| Crystal | Symmetry | Case | Functional | Remark | Result | measured |
|---|---|---|---|---|---|---|
| LuY15O24 | C2 | - | r²SCAN | - | isochoric heat capacity (50 K) 96 J/(mol K); isochoric heat capacity (100 K) 316 J/(mol K); isochoric heat capacity (200 K) 648 J/(mol K); isochoric heat capacity (298 K) 804 J/(mol K); isochoric heat capacity (600 K) 944 J/(mol K); isochoric heat capacity (1000 K) 976 J/(mol K) | - |
| Mo4ZnGeC2 | P-6m2 | - | r²SCAN | - | energy above hull 106 meV/atom; cohesive energy 5.42 eV/atom; states at Fermi level 0.45 per eV per atom; unenhanced Sommerfeld coefficient 8.48 mJ/(mol K²); density 8.57 g/cm³ | - |
| lithium metasilicate (Li2SiO3) | Cmc2_1 | - | r²SCAN | - | vibrational entropy (50 K) 1.8 J/(mol K); vibrational entropy (100 K) 12.0 J/(mol K); vibrational entropy (200 K) 45.0 J/(mol K); vibrational entropy (298 K) 78.0 J/(mol K); vibrational entropy (600 K) 159.6 J/(mol K); vibrational entropy (1000 K) 229.2 J/(mol K) | standard entropy = 76 J/(mol K) (orthorhombic) |
| Sr4Ga11Ge12 | Pm-3n | element: Sr | a learned potential, harmonic, at constant volume, without any electrons' part, on a structure that the potential relaxed and DFT didn't | - | harmonic heat capacity at 298 K by a learned potential 643 J/(mol K) | - |
| ZrNb2C2 | R-3m | - | a learned potential, harmonic, on a structure that the potential relaxed and DFT didn't | - | ratio of the lowest phonon gap's upper edge to its lower (1 if there is no gap) by a learned potential 1.7; zero-point energy by a learned potential 67.4 meV per atom; vibrational entropy at 298 K by a learned potential 92.0 J/(mol K) | - |
| Ca2NiZn2P3 | P6_3/mmc | - | r²SCAN | - | energy above hull 31 meV/atom; cohesive energy 3.64 eV/atom; states at Fermi level 0.25 per eV per atom; unenhanced Sommerfeld coefficient 4.80 mJ/(mol K²); density 4.08 g/cm³ | - |
| ZnTi3N2 | P63/mmc | - | r2SCAN, harmonic | - | vibrational entropy at 298 K by r2SCAN 119.4 J/(mol K); highest phonon at Γ without the LO shift by r2SCAN 591 cm⁻¹; most imaginary phonon (negative, or 0 if there is none) by r2SCAN 0 cm⁻¹; lowest optical phonon at Γ (negative if imaginary) by r2SCAN 67 cm⁻¹; mean phonon frequency by r2SCAN 338 cm⁻¹; zero-point energy by r2SCAN 62.9 meV per atom | - |
| Ce4O4S3 | Pbam | - | r²SCAN | - | energy above hull 0.0 meV/atom; cohesive energy 6.47 eV/atom; states at Fermi level 1.19 per eV per atom; unenhanced Sommerfeld coefficient 30.7 mJ/(mol K²); density 5.99 g/cm³ | - |
| SrRhIrGa2 | P4/nmm | - | r²SCAN | - | energy above hull 29 meV/atom; cohesive energy 4.70 eV/atom; states at Fermi level 0.37 per eV per atom; unenhanced Sommerfeld coefficient 4.35 mJ/(mol K²); density 9.13 g/cm³; formation energy with spin-orbit coupling -0.678 eV/atom | - |
| LaCrSbO6 | Cc | - | r2SCAN+U | - | isochoric heat capacity (50 K) 27.9 J/(mol K); isochoric heat capacity (100 K) 67.5 J/(mol K); isochoric heat capacity (200 K) 130.5 J/(mol K); isochoric heat capacity (298 K) 167.4 J/(mol K); isochoric heat capacity (600 K) 207.0 J/(mol K); isochoric heat capacity (1000 K) 217.8 J/(mol K) | - |
| amorphous B70H30 at 2.133 g/cm³ | - | - | r2SCAN+rVV10 | a learned potential made the glass; the glass is under strong stress; the alloy has partly unmixed | vibrational entropy at 300 K 0.635 k_B per atom; zero-point energy 175 meV/atom | - |
| RhVSe4 | Pmn2_1 | - | r2SCAN+rVV10 | - | energy above hull 25 meV/atom; cohesive energy 4.28 eV/atom; states at Fermi level 0.23 per eV per atom; unenhanced Sommerfeld coefficient 3.30 mJ/(mol K²); density 6.39 g/cm³ | - |
| SrBeAs2 | Fmm2 | - | r²SCAN | - | energy above hull 5 meV/atom; cohesive energy 3.64 eV/atom; states at Fermi level 0.008 per eV per atom; unenhanced Sommerfeld coefficient 0.08 mJ/(mol K²); density 4.86 g/cm³ | - |
| La2Ni2GeSi | P4mm | - | r²SCAN | - | energy above hull 63 meV/atom; cohesive energy 5.00 eV/atom; states at Fermi level 0.71 per eV per atom; unenhanced Sommerfeld coefficient 10.08 mJ/(mol K²); density 6.67 g/cm³ | - |
| CrF2 | P21/c | - | r2SCAN+U | - | isochoric heat capacity (50 K) 13.5 J/(mol K); isochoric heat capacity (100 K) 32.7 J/(mol K); isochoric heat capacity (200 K) 54.3 J/(mol K); isochoric heat capacity (298 K) 63.6 J/(mol K); isochoric heat capacity (600 K) 71.7 J/(mol K); isochoric heat capacity (1000 K) 73.5 J/(mol K) | heat capacity = 64.77 J/(mol K) (298.15 K, low-temperature calorimetry) |
| TiNbMnRu | P4mm | - | r²SCAN | - | energy above hull 70 meV/atom; cohesive energy 5.52 eV/atom; states at Fermi level 0.25 per eV per atom; unenhanced Sommerfeld coefficient 2.36 mJ/(mol K²); density 8.58 g/cm³ | - |
| SrPdP | I4_1md | uniaxial [100] strain of -1.5%, laterally clamped | PBEsol+DMFT | - | electronic heat capacity coefficient γ 2.865 mJ/(mol K²) | - |
| Ta2Rh5Ga | Pbam | - | r²SCAN | - | energy above hull 0.0 meV/atom; cohesive energy 6.46 eV/atom; states at Fermi level 0.13 per eV per atom; unenhanced Sommerfeld coefficient 2.40 mJ/(mol K²); density 13.5 g/cm³; formation energy with spin-orbit coupling -0.715 eV/atom | - |
| FeRh4Zn3 | Pmmm | - | r²SCAN | - | energy above hull 13 meV/atom; cohesive energy 4.26 eV/atom; states at Fermi level 0.40 per eV per atom; unenhanced Sommerfeld coefficient 7.52 mJ/(mol K²); density 10.34 g/cm³ | - |
| VMoP2 | P-3m1 | - | r²SCAN | - | energy above hull 25 meV/atom; cohesive energy 5.06 eV/atom; states at Fermi level 0.45 per eV per atom; unenhanced Sommerfeld coefficient 4.24 mJ/(mol K²); density 6.28 g/cm³ | - |
| NiPtSi2 | P4mm | - | r²SCAN | - | energy above hull 127 meV/atom; cohesive energy 5.38 eV/atom; states at Fermi level 0.24 per eV per atom; unenhanced Sommerfeld coefficient 2.24 mJ/(mol K²); density 9.86 g/cm³; formation energy with spin-orbit coupling -0.452 eV/atom | - |
| Ti2CAs | P6_3/mmc | - | PBEsol+DMFT | - | electronic heat capacity coefficient γ 6.360 mJ/(mol K²) | - |
| La3Au4Si4 | Immm | - | r²SCAN | - | energy above hull 0.0 meV/atom; cohesive energy 4.86 eV/atom; states at Fermi level 0.36 per eV per atom; unenhanced Sommerfeld coefficient 9.2 mJ/(mol K²); density 9.20 g/cm³; formation energy with spin-orbit coupling -0.874 eV/atom | - |
| Ba6Au3Br2 | C2/m | - | r²SCAN | - | energy above hull 15 meV/atom; cohesive energy 3.42 eV/atom; states at Fermi level 0.56 per eV per atom; unenhanced Sommerfeld coefficient 14.5 mJ/(mol K²); density 5.63 g/cm³; formation energy with spin-orbit coupling -1.136 eV/atom | - |
| Mo8Ru | I4/mmm | - | r²SCAN | - | energy above hull 82 meV/atom; cohesive energy 5.63 eV/atom; states at Fermi level 0.82 per eV per atom; unenhanced Sommerfeld coefficient 17.46 mJ/(mol K²); density 10.38 g/cm³ | - |
| ordered Zr0.75Ti0.25Bi | P3m1 | - | PBEsol+DMFT | - | electronic heat capacity coefficient γ 2.944 mJ/(mol K²) | - |
| HfZrTiVTe8 | Cm | - | PBEsol+DMFT | - | electronic heat capacity coefficient γ 65.87 mJ/(mol K²) | - |
| TaW2Pd | P4/nmm | - | r2SCAN, quasi-harmonic to first order, at constant pressure, with the electrons' part, if any | - | heat capacity at constant pressure at 300 K by r2SCAN 97.2 J/(mol K) | - |
| CoPt2Cu4 | Immm | - | PBEsol+DMFT | - | electronic heat capacity coefficient γ 86.45 mJ/(mol K²) | - |
| MnFe3Al4 | P4/mmm | - | r²SCAN | - | isochoric heat capacity (50 K) 20.8 J/(mol K); isochoric heat capacity (100 K) 82.4 J/(mol K); isochoric heat capacity (200 K) 152.0 J/(mol K); isochoric heat capacity (298 K) 175.2 J/(mol K); isochoric heat capacity (600 K) 192.8 J/(mol K); isochoric heat capacity (1000 K) 196.8 J/(mol K) | - |
| amorphous 70.1TeO2-24.9WO3-5ZrO2 (mol%) | - | - | r2SCAN+rVV10 | a learned potential made the glass | vibrational entropy at 300 K 2.75 k_B per atom; zero-point energy 66.0 meV/atom | - |
| MgCN2 | R-3m | - | GGA-PBEsol | - | lowest optical phonon at the zone centre (negative if imaginary) 256.4 cm⁻¹; mean linear thermal expansion coefficient at 300 K 10.70 10⁻⁶/K; thermal expansion coefficient across the c axis at 300 K 14.60 10⁻⁶/K; thermal expansion coefficient along the c axis at 300 K 2.905 10⁻⁶/K; mean Grüneisen parameter at 300 K 1.214; heat capacity at constant pressure at 300 K 65.60 J/(mol K) | - |